crystal	symmetry	case	theory	remark	result	measured
Ir2GdCaH4	Amm2	-	r2SCAN	the magnetic order is undecided	maximum on-site magnetic moment 6.91 Bohr magnetons; saturation magnetic polarisation Js 0.00 T; magnitude of the spin polarisation of the Fermi-level density of states 0.0 %; energy advantage of parallel spin alignment over the best alternative arrangement -3.7 meV per magnetic atom	-
IrNbSb	F-43m	-	r2SCAN	-	calculated band gap Eg 0.00 eV	-
CdBiO3	R3	-	HSE06	-	calculated smallest direct band-gap energy Eg,dir 2.18 eV	-
PbSb2O6-type MnSb2O6	-	-	r2SCAN+U	-	magnetic moment 0.00 Bohr magnetons per atom	saturation moment per atom = 0.5444 μB (powder, in a saturating field, 2.4 K, pulsed-field magnetisation up to 25 T)
VO2Cl	Ima2	-	r2SCAN+U	-	ρ_calc 3.16 g/cm³; energy above the lowest-energy combination of other phases 58 meV/atom	VO2Cl (phase not stated): density = 2.29 g/cm³ (293 K, pycnometry)
WHfB4	Immm	-	PBEsol	-	ρ_calc 12.31 g/cm³; DOS(EF) 0.26 per eV per atom	-
Mn2NbB4	Immm	-	r2SCAN	-	volume per atom 8.9 Å^3/atom	-
Al4TeS5	Imm2	-	HSEsol	-	calculated band gap Eg 3.40 eV	-
Fe5O8	C2/m	-	r2SCAN	-	volume per atom 10.7 Å^3/atom	-
YFe2Co3	R3m	-	r2SCAN	-	volume per atom 13.9 Å^3/atom	-
Gd3CSe2F	P63/mmc	-	PBE	-	volume per atom 20.5 Å^3/atom	-
BaFeS2O8	P-1	-	r2SCAN+U	-	calculated band gap Eg 3.49 eV	-
Na2TeO4	C2/m	-	r2SCAN	-	enthalpy of formation -1.49 eV per atom	Na2TeO4 (phase not stated): formation enthalpy = -313 kcal/mol (298 K)
NiSi3As	P-3m1	-	r2SCAN	-	enthalpy of formation -0.19 eV per atom	-
AlLaO3	Imma	temperature: 300	PBEsol	-	maximum directional κ_lat at T = 300 K from the phonon BTE with PBEsol force constants 9.56 W/m·K; lattice thermal conductivity along the least conductive direction at 300 K (BTE, PBEsol) 8.19 W/m·K; lattice thermal conductivity anisotropy κ_max/κ_min at 300 K (PBEsol, BTE) 1.17; PBEsol-BTE mean phonon thermal conductivity at 300 K neglecting phonon-isotope scattering 9.08 W/m·K; mean relative phonon linewidth at 300 K (BTE, PBEsol) 2.3 %; relative contribution of phonon coherences to the lattice thermal conductivity at 300 K (BTE, PBEsol) 8 %	-
LaBiTe2	R-3m	-	r2SCAN+rVV10	-	ρ_calc 6.66 g/cm³; atomization energy per atom 3.65 eV per atom; DOS(EF) 0.651 per eV per atom	-
Cs3Ca3H2Br7	P4/mmm	-	r2SCAN+rVV10	-	calculated band gap Eg 4.10 eV	-
Ge2SnSiO8	Pmmm	lattice fixed to that of Hf2SnSiO8	r2SCAN	-	hole effective mass mh* harmonically averaged over directions 1.736 m_e	-
ScI3Cl2	C2/m	-	r2SCAN+rVV10	without LO-TO splitting	maximum zone-center phonon frequency (no LO-TO splitting) 323 cm-1	-
BaSi	Cmcm	-	r2SCAN+rVV10	-	maximum plasma frequency 2.53 eV; maximum-to-median ratio of the three principal plasma frequencies 1.9	-
IrSb2	P21/c	-	r2SCAN+rVV10	-	ρ_calc 10.90 g/cm³; energy above the lowest-energy combination of other phases -87 meV/atom; atomization energy per atom 4.83 eV per atom	density = 10.98 g/cm³ (300 K)
TaNbSi	P3m1	-	MACE-MPA-0 (machine-learned potential)	-	lowest optical phonon frequency at Γ (imaginary shown as negative) 94.87 cm-1	-
tetragonal LaC2	-	at p = 12 GPa	PBEsol	without LO-TO splitting	maximum zone-center phonon frequency (no LO-TO splitting) 1682 cm-1	-
GeSbTe	P3m1	-	r2SCAN+D4	-	ρ_calc 6.12 g/cm³; energy above the lowest-energy combination of other phases 47 meV/atom	-